Calculated properties

[r2SCAN] monoclinic Pd2InGa (space group P2_1, No. 4): average volume per atom = 16 A^3/atom
[PBEsol] cubic Ba2PrSbO6 (space group Fm-3m, No. 225), +2.4% (110) biaxial strain: average volume per atom = 16 A^3/atom
[r2SCAN] tetragonal CuFeO2 (space group P4_1, No. 76): average volume per atom = 14 A^3/atom [measured: CuFeO2 (R-3m): volume 11.41 Å³/atom (diffraction)]
[vdW-DF] orthorhombic Ag3LiS2 (space group Ibam, No. 72), uniaxially strained by +1.5% along [100]: average volume per atom = 24 A^3/atom
[r2SCAN+rVV10] monoclinic K3Al2As3 (space group P2_1/m, No. 11): average volume per atom = 27 A^3/atom [measured: volume 27.73 Å³/atom (293 K, diffraction)]
[PBEsol] β-LiPb: average volume per atom = 22 A^3/atom [measured: volume 21.84 Å³/atom (diffraction)]
[PET-OMat-S (machine-learned potential)] YAlN2 (space group P3m1), +2% biaxial strain in the (0001) plane: average volume per atom = 15 A^3/atom
[r2SCAN+rVV10] monoclinic La2ThSnTe3 (space group Cc, No. 9): average volume per atom = 31 A^3/atom